Calculated properties

HSE06 gives C1 K1 O1 (I4/mmm) a calculated minimum direct band gap of 3.63 eV and a calculated band-gap energy (incl. SOC) of 3.61 eV. HSE06 predicts that Be1 Cd3 Te4 (P-43m) has a calculated minimum direct band gap of 2.10 eV, a calculated band-gap energy (incl. SOC) of 1.80 eV and a calculated smallest same-k valence-to-conduction gap with SOC of 1.80 eV. r2SCAN predicts that Cu1 K1 O2 Rb2 (Pnnm) has a calculated minimum direct band gap of 1.73 eV. HSE06 predicts that C14H18Cl2N2O2 (P-1) has a calculated minimum direct band gap of 4.49 eV and a calculated band-gap energy (incl. SOC) of 4.30 eV. HSE06 predicts that O2 Te1 (Fdd2) has a calculated minimum direct band gap of 5.24 eV, a mass density of 5.38 g cm⁻³ and an energy relative to the most stable decomposition products of 33 meV atom⁻¹. Measurements on O2 Te1 (alpha-O2 Te1 (paratellurite), P41212) find a smallest direct gap of 3.79 eV (powder, diffuse reflectance spectroscopy). Measurements on O2 Te1 (paratellurite, P41212) find a density of 6 g/cm³ (293 K). r2SCAN predicts that SiO2 (C2/m) has a calculated minimum direct band gap of 6.49 eV. When SiO2 (P42/mnm) is measured, the optical gap is 8.75 eV (single crystal, 290 K, optical absorption threshold). HSE06 gives Br8 Cs3 Cu1 Tl3 (C2/m) a calculated minimum direct band gap of 1.48 eV and a calculated band-gap energy (incl. SOC) of 1.45 eV. HSE06 gives C12H18N2Zn (P-1) a calculated minimum direct band gap of 3.41 eV and a calculated band-gap energy (incl. SOC) of 3.39 eV.